DFT results

We ran r2SCAN+rVV10 on BeCdO2 (#33) and found that its electron band mass is 0.34 m_0.
We ran RPBE on zincblende ZnS (#216) and found that its cell volume per atom is 21.0 Å³ per atom. Experiment gives it a volume of 20.51 Å³/atom (diffraction).
We ran PBEsol on Sn3Ge4SeTe6 (#8) ((001) biaxial strain, ε = -1%) and found that its calculated bandgap energy is 0.00 eV.
When Mo2Se3S (#156) is calculated with r2SCAN+D4, the E_form is -0.81 eV per atom.
When IrTiMn2O6 (#146) is calculated with r2SCAN+U, the theoretical density is 6.76 g/cc and the electronic DOS g(E_F) is 0.312 per eV per atom.
We ran r2SCAN+D3(BJ) on GeSiC2 (#187) and found that its hole effective mass m_h* harmonically averaged over directions is 0.542 m_0.
We ran r2SCAN+rVV10 on Ca2SnCl6 (P-31m) and found that its E_form is -2.24 eV per atom.
When a 2D sheet of Zr2HfSe6 (#148) (2-layer slab) is calculated with PET-OMat-S+D3(BJ) (machine-learned potential), the cleavage energy is 0.46 J/m2.
We ran PBEsol on Hf2ZrBa3O9 (#123) ((001) biaxial strain, ε = -0.5%) and found that its ε(0) is 47.9.
When ZrBa2N2Cl2 (#139) is calculated with r2SCAN+rVV10, the theoretical density is 5.10 g/cc, the ΔE vs. competing phases is 149 meV per atom and the cohesive energy is 5.30 eV per atom.
When W2HgCl6 (#225) is calculated with HSE06, the HSE06 band gap is 1.31 eV.
When TiH2 (#139) (at the lattice parameters of ZrH2) is calculated with PBEsol, the average nearest-neighbor distance ⟨d_NN⟩ is 2.065 angstrom and the mean Ti-site bond distance (CN = 8) is 2.065 angstrom.
When a sheet of Bi2Te2Se (R-3m) (2 layers) is calculated with LDA, the cleavage energy is 0.36 J/m2.
We ran r2SCAN on TaAgS2 (#186) and found that its cell volume per atom is 18.1 Å³ per atom.
When GaCu2Ta (#225) is calculated with LDA (remark: without LO-TO splitting), the top zone-centre optical mode is 194 cm^-1.
We ran PBEsol on cubic BiLi3 and found that its theoretical density is 5.201 g/cc, its average nearest-neighbor distance ⟨d_NN⟩ is 2.878 angstrom, its unit cell dimension a is 6.645 angstrom and its mean Bi-site bond distance (CN = 8) is 2.878 angstrom. As measured, BiLi3 (Fm-3m) has a density of 5.03 g/cm³ (cubic, X-ray) and a = 6.722 Å (Fe3Si type).
We ran PBEsol on SiC (#156) ((0001) biaxial strain, ε = +1.5%) and found that its shear modulus (VRH average) is 162.9 GPa, its Hill-averaged Young's modulus is 378.2 GPa, its c11 is 439.2 GPa, its c12 is 65.32 GPa and its c13 is 46.41 GPa. In experiments on unstrained SiC (phase not stated), the shear modulus is 181 GPa (ceramic, 99.99% purity). In experiments on unstrained SiC (α, hexagonal, P63mc), the Young's modulus is 480 GPa.
When Zr4H5 (#111) is calculated with r2SCAN, the magnetic moment is 0.00 μ_B/atom.
When RuZrN (#129) is calculated with SevenNet-l3i5 (machine-learned potential) (remark: doubtful: the cell is unstable against strain in DFT), the c11 is 142.9 GPa, the c12 is 148.1 GPa, the c13 is 81.99 GPa, the c33 is 248.4 GPa and the c44 is 39.43 GPa.
When Cs2SnI2Cl2 (Fmm2) is calculated with HSEsol, the E_form is -1.47 eV per atom.
When LaOCl (#166) is calculated with HSE06, the calculated minimum direct energy gap is 5.50 eV.
We ran PBEsol on AlCuTi2 (#123) (remark: without LO-TO splitting) and found that its top zone-centre optical mode is 368 cm^-1.
When Sc2AuNaO4 (#164) is calculated with HSE06, the calculated minimum direct energy gap is 3.14 eV.
We ran r2SCAN, of the electrons alone, at long wavelengths on Ti4La4CaO15 (#165) and found that its index of refraction is 2.347 and its Δn is 0.121.